MS2 predicts that HfPt2Sn [Fm-3m] has an average volume per atom of 18 Å³/atom.
PET-OMat-S (machine-learned potential) predicts that wurtzite CdS [P6_3mc] (+0.5% biaxial strain in the (0001) plane) has an average volume per atom of 26 Å³/atom. As measured, unstrained CdS (P63mc) has a volume of 25.12 Å³/atom (diffraction).